[r²SCAN+U+rVV10] MnMo2O8 (P-1), at 300 K: lattice contribution to the thermal conductivity = 9.0 W/m·K, lattice thermal conductivity without isotope scattering = 9.1 W/m·K, lattice thermal conductivity at a grain size of 100 nm = 5.6 W/m·K, thermal diffusivity of the lattice = 3.8 mm²/s, constant-volume heat capacity = 2.33 MJ/(m³ K), anharmonic phonon line width in % of frequency (heat-capacity-weighted average) = 1.4
[r²SCAN+rVV10] BaSeS2 (P-42_1m), T/K = 600: lattice contribution to the thermal conductivity = 1.1 W/m·K, lattice thermal conductivity without isotope scattering = 1.1 W/m·K, lattice thermal conductivity at a grain size of 100 nm = 0.84 W/m·K, thermal diffusivity of the lattice = 0.67 mm²/s, constant-volume heat capacity = 1.60 MJ/(m³ K), anharmonic phonon line width in % of frequency (heat-capacity-weighted average) = 6.1
[DFT (r2SCAN)] MgZn2WN4 (I-42m), T/K = 300: lattice contribution to the thermal conductivity = 38 W/m·K, lattice thermal conductivity without isotope scattering = 40 W/m·K, lattice thermal conductivity at a grain size of 100 nm = 13 W/m·K, thermal diffusivity of the lattice = 16 mm²/s, constant-volume heat capacity = 2.47 MJ/(m³ K), anharmonic phonon line width in % of frequency (heat-capacity-weighted average) = 0.90
[r²SCAN+rVV10] ZnGa2Te2Se2 (P1), T/K = 300: lattice thermal conductivity along the a axis = 5.9 W/m·K, b-direction phonon thermal conductivity kph = 6.4 W/m·K, κL along c = 7.5 W/m·K
[r²SCAN+rVV10] CsRb3Se2 (Pmc21), at 300 K: lattice contribution to the thermal conductivity = 0.48 W/m·K, lattice thermal conductivity without isotope scattering = 0.48 W/m·K, lattice thermal conductivity at a grain size of 100 nm = 0.43 W/m·K, thermal diffusivity of the lattice = 0.45 mm²/s, constant-volume heat capacity = 1.05 MJ/(m³ K), anharmonic phonon line width in % of frequency (heat-capacity-weighted average) = 6.0
[DFT (r2SCAN)] CuScSeS (C2/m), at 300 K: lattice thermal conductivity along the a axis = 2.9 W/m·K, b-direction phonon thermal conductivity kph = 4.4 W/m·K, κL along c = 2.6 W/m·K
[r²SCAN+rVV10] ordered Ba0.5Sr0.5Te (P4/mmm), T/K = 300: lattice thermal conductivity along the a axis = 6.7 W/m·K, b-direction phonon thermal conductivity kph = 6.7 W/m·K, κL along c = 6.0 W/m·K
[DFT (r2SCAN)] ABW-type RbAlSiO4, T/K = 300: lattice thermal conductivity along the a axis = 1.0 W/m·K
[DFT (r2SCAN)] CdSb-type ZnAs, T/K = 300: lattice contribution to the thermal conductivity = 3.3 W/m·K, lattice thermal conductivity without isotope scattering = 3.3 W/m·K, lattice thermal conductivity at a grain size of 100 nm = 1.9 W/m·K, thermal diffusivity of the lattice = 1.6 mm²/s, constant-volume heat capacity = 2.03 MJ/(m³ K), anharmonic phonon line width in % of frequency (heat-capacity-weighted average) = 3.9 [experimental value: thermal conductivity 2 W/(m K) (295 K, total conductivity measured at 2-400 K)]
[r²SCAN+rVV10] Cs2RbPaSe4 (P2/m), T/K = 300: lattice thermal conductivity along the a axis = 0.56 W/m·K, b-direction phonon thermal conductivity kph = 0.86 W/m·K, κL along c = 0.63 W/m·K
[r²SCAN+rVV10] K2PtCl4 (P4/mmm), T/K = 300: lattice contribution to the thermal conductivity = 0.96 W/m·K, lattice thermal conductivity without isotope scattering = 0.97 W/m·K, lattice thermal conductivity at a grain size of 100 nm = 0.78 W/m·K, thermal diffusivity of the lattice = 0.68 mm²/s, constant-volume heat capacity = 1.40 MJ/(m³ K), anharmonic phonon line width in % of frequency (heat-capacity-weighted average) = 5.5
[DFT (r2SCAN)] LaCrO4(OH) (P2_1/c), T/K = 300: κL along c = 1.6 W/m·K
[r²SCAN+U] Y2NiB4O10 (P21/c), at 600 K: lattice thermal conductivity along the a axis = 6.0 W/m·K, b-direction phonon thermal conductivity kph = 5.8 W/m·K, κL along c = 6.8 W/m·K
[DFT (r2SCAN)] FeAsP (Pmn2_1), T/K = 600: lattice thermal conductivity along the a axis = 23 W/m·K, b-direction phonon thermal conductivity kph = 16 W/m·K, κL along c = 18 W/m·K
[DFT (r2SCAN)] Ag2MgGeS4 (I-4), at 300 K: lattice thermal conductivity along the a axis = 0.71 W/m·K, b-direction phonon thermal conductivity kph = 0.71 W/m·K, κL along c = 0.60 W/m·K
[DFT (r2SCAN)] AgInS2 (R-3m), T/K = 300: lattice thermal conductivity along the a axis = 3.8 W/m·K, b-direction phonon thermal conductivity kph = 3.8 W/m·K, κL along c = 4.6 W/m·K